Calculated properties

[r2SCAN+rVV10] film of cubic VN(100) on tetragonal CuPN2(101): shortest film–substrate distance = 1.85 angstrom, interfacial dipole shift = -1.44 eV
[DFT-r2SCAN] AlB2-type scandium diboride, evaluated at temperature T = 600 K: third-order force as a percentage of the second-order force for classical thermal displacements = 18, percentage of the inverse lifetime of heat-carrying phonons due to four-phonon collisions = 5, percentage of lattice thermal conductivity from wave-like tunnelling = 1
[DFT-r2SCAN] HfRhAu2 intermetallic (#59): average partial charge on hafnium by Bader partitioning = 1.88 e, average partial charge on rhodium by Bader partitioning = -0.63 e, average partial charge on gold by Bader partitioning = -0.63 e
[r2SCAN+rVV10] LiCuHg2Br6 (lithium copper mercury bromide) (#1): V_zz(Li) = -0.021 ×10²¹ V/m², asymmetry parameter η of the Li EFG tensor = 0.30, size of the Li NMR quadrupolar coupling C_Q = 0.020 MHz, max. NQR freq. (Li) = 0.010 MHz, V_zz(Cu) = 8.27 ×10²¹ V/m², asymmetry parameter η of the Cu EFG tensor = 0.05
[DFT-r2SCAN] cadmium selenite (CdSeO3) (#62): Frohlich constant for electrons = 2.62, polaron binding energy for electrons = 120 meV, conduction-band polaron mass = 1.3 m0, valence-band Fröhlich constant = 4.93, polaron binding energy for holes = 235 meV, polaron-renormalised hole mass = 12 m0
[DFT-HSE06] NdEr3S6 (neodymium erbium sulfide) (#11), substitutional magnesium impurity at the neodymium site (Mg_Nd) (remark: 4f levels left out): E(+/−) - E_VBM = 0.54 eV, E_CBM - E(+/−) = 1.26 eV
[r2SCAN+U shifted to the HSE06 gap] MgFeCr4O8 (magnesium iron chromium oxide) (#8): E_onset (direct absorption, α = 10/μm) = 4.46 eV, direct absorption coefficient at 589 nm = 0.00 per μm, η_max of an ideal 0.5 μm thick solar cell (direct transitions only) = 6.0 %
[DFT-PBEsol] Ba2CuO3 (barium copper oxide) (#71), (001) in-plane biaxial strain of +1.5%: lowest zone-centre optic mode frequency (negative when imaginary) = 86.19 cm⁻¹
[r2SCAN+rVV10] TiN(001) on Hf-ended SrHfO3(010) (orthorhombic perovskite structure) (remark: this method failed a lab check: a work of adhesion's change between two substrates): interface separation energy = 2.51 J m-2, work of adhesion (capped at twice the metal surface energy) = 2.51 J m-2
[DFT-r2SCAN] Li4Al3Ge3O12I sodalite, neutral vacancy on the aluminum sublattice (V_Al), Al-rich chemical potentials: unrelaxed formation energy E_f = 14.17 eV
[HISS] tetraindium tritelluride (In4Te3) (#58), structure relaxed with r2SCAN+rVV10: calculated smallest direct band-gap energy E_g,dir = 0.61 eV [experiment: band gap 0.46 eV]
[DFT-HSE06] MoTeSe (#164): calculated E_gap = 0.89 eV
[r2SCAN+U] Ba2Fe2Ti4O13 (C2/m): mean on-site interatomic force constant (IFC) for Ba = 92 N/m, mean on-site interatomic force constant (IFC) for Fe = 254 N/m, mean on-site interatomic force constant (IFC) for Ti = 368 N/m, mean on-site interatomic force constant (IFC) for O = 196 N/m
[r2SCAN+rVV10] silver triflate (AgCSO3F3) (#148), (10-11)-oriented surface, F-terminated, with AgO beneath, from the bulk band edges: surface electron affinity (EA) = 3.33 eV
[DFT-r2SCAN] LiFeSn2O6 (lithium iron tin oxide) (#15), (0 0 1)-oriented surface, 5.5 Å slab (remark: not the ground state): surface electron affinity (EA) = 4.94 eV
[DFT-r2SCAN] HfAu2Zn intermetallic (#123): volume = 17.4 A^3/atom
[DFT (LDA)] ZnAt2 (P-3m1): harmonic mean of the directional hole effective masses = 0.397 m0, G_H = 10.45 GPa, polycrystalline Young's modulus (Hill) = 27.39 GPa, stiffness matrix element C11 = 57.88 GPa, stiffness matrix element C12 = 23.96 GPa
[r2SCAN+U] Ag2NiCl6 (silver nickel chloride) (#58): magnetic moment = 0.00 μB per atom
[DFT-r2SCAN] V3GeC (#63): intraband plasma frequency = 3.07 eV, root-mean-square Fermi velocity = 2.82 ×10⁵ m/s, ρ_0 × λ = 16.0 ×10⁻¹⁶ Ω m², smallest principal plasma frequency = 2.24 eV, largest principal plasma frequency = 4.10 eV, ρλ along the most favorable axis = 9.92 ×10⁻¹⁶ Ω m²
[r2SCAN shifted to the HSE06 gap] Tl2Ti(IO3)6 (#148): refractive index for 589 nm light polarised normal to the c axis = 2.18, RI at 589 nm (along c) = 2.24
[r2SCAN+U] Sr2Pb2CuFeO6 (#26): V_zz(Sr) = -1.93 ×10²¹ V/m², asymmetry parameter η of the Sr EFG tensor = 0.55, size of the Sr NMR quadrupolar coupling C_Q = 14.2 MHz, max. NQR freq. (Sr) = 2.31 MHz, V_zz(Pb) = -44.0 ×10²¹ V/m², asymmetry parameter η of the Pb EFG tensor = 0.48
[DFT-r2SCAN] SrPt2ZnIn intermetallic (#119) (remark: metallic, and in good metals electrons carry most of the heat): Wiedemann–Franz estimate of κ_e at T = 300 K = 62 W m-1 K-1, B/G = 3.91, v_l = 3.51 km s⁻¹, transverse sound velocity = 1.53 km s⁻¹, mean acoustic wave velocity = 1.73 km s⁻¹, Debye temperature = 186 K, minimal lattice thermal conductivity (k_min) = 0.47 W m-1 K-1
[DFT-r2SCAN] A15 Ta3Ge (#223), (2 2 1)-oriented surface: work function = 3.93 eV
[DFT-r2SCAN] ZnV2O6 (P-1), at 300 K: κ_ph = 3.3 W m-1 K-1, lattice thermal conductivity without isotope scattering = 3.3 W m-1 K-1, phonon thermal conductivity κ_ph in grains of size 100 nm = 2.7 W m-1 K-1, thermal diffusivity due to phonons = 1.2 mm²/s, isochoric volumetric heat capacity = 2.72 MJ/(m³ K), heat-capacity-weighted anharmonic linewidth-to-frequency ratio in percent = 2.8
[DFT-r2SCAN] K2Hg3Ge2S8 (#5) (remark: signs depend on the cell's orientation): second-order nonlinear coefficient d16 = -12.8 pm/V, second-order nonlinear coefficient d23 = 7.79 pm/V, second-order nonlinear coefficient d14 = -3.19 pm/V, second-order nonlinear coefficient d22 = -1.05 pm/V
[r2SCAN with HSE06 band edges] YAl3N4 (yttrium aluminum nitride) (#8), vacancy on the yttrium sublattice (V_Y) (remark: further charges may be stable): E(+/0) - E_VBM = 1.34 eV, E_CBM - E(+/0) = 2.36 eV, E(0/−) - E_VBM = 2.29 eV, E_CBM - E(0/−) = 1.42 eV, E(−/2−) - E_VBM = 2.99 eV, E_CBM - E(−/2−) = 0.72 eV
[r2SCAN+rVV10] SrCaZnSbAs (#36): energy offset between the first and second valence bands = 0.36 eV
[r2SCAN+rVV10] AsTe2 (#62): number of electrons in occupied 5p states per Te atom = 4.0, mean energy of the filled tellurium 5p states measured from the Fermi level = -3.02 eV
[DFT-HSE06] melt-quenched amorphous O0.5556Na0.2222Si0.2222, substitutional vanadium impurity at the silicon site, averaged over sites (remark: this method failed its lab check; a learned potential made the glass; HSE06 spreads holes too much in silica): defect U_eff, charge state 0 = 2.05 eV, defect U_eff, charge state -1 = 1.70 eV
[DFT-HSE06] C6H6N4O (#14): calculated smallest direct band-gap energy E_g,dir = 2.91 eV, calculated energy gap including spin-orbit interaction = 2.91 eV
[DFT-r2SCAN] Pd8Si2Bi (C2/m): ε″ (interband, 3 eV) = 11, ε″ (interband, 5 eV) = 6.0
[DFT-r2SCAN] Sc3FeGa3Ge2 (scandium iron gallium germanide) (#189): density of electronic states at ε_F = 0.24 per eV per atom